Computed values

Compound	Symmetry	System	Method	Computed min. direct gap [eV]	measured
Ge2H7N3O2	P-1	-	DFT (LDA)	3.251	-
lead zinc fluoride Pb2ZnF6	I4/mmm, no. 139	-	v2-sregTM	4.066	-
Pb2SnSSe2	Imm2, no. 44	-	DFT-HSE06	0.327	-
Bi2InO4F	C2/m, no. 12	-	DFT-HSE06	3.506	-
S	P21/c	+1% biaxial strain in the (010) plane	HSE06+D3(BJ)	3.396	-
cadmium zinc selenide CdZn3Se4	R3m, no. 160	-1.2% isotropic strain within the (11-20) plane	GW (G0W0 from r²SCAN)	2.025	CdZn3Se4 (alloy, F-43m): band gap = 2.46 eV (film, 15 K, photoluminescence)
SrIn2SnO6	R-3	+1% biaxial strain in the (0001) plane	r²SCANh	3.705	-
YVO4	I41/amd	-4.5% biaxial strain in the (001) plane	DFT-HSE06	4.469	unstrained YVO4 (I41/amd): optical gap = 4.0 eV (absorption edge, approximate)
actinium(III) oxide (Ac2O3)	P-3m1, no. 164	-2% isotropic strain within the (0001) plane	DFT-r2SCAN	4.324	-
BaScGeF	P4/nmm	on the lattice of BaScSiF	DFT-HSE06	1.438	-
BaCu2SiS3Se	P1	-	SCAN0	3.430	-
ZnBi2O4	C2/m	(010) surface, 5.1 Å film	HSE12s+SOC	2.816	-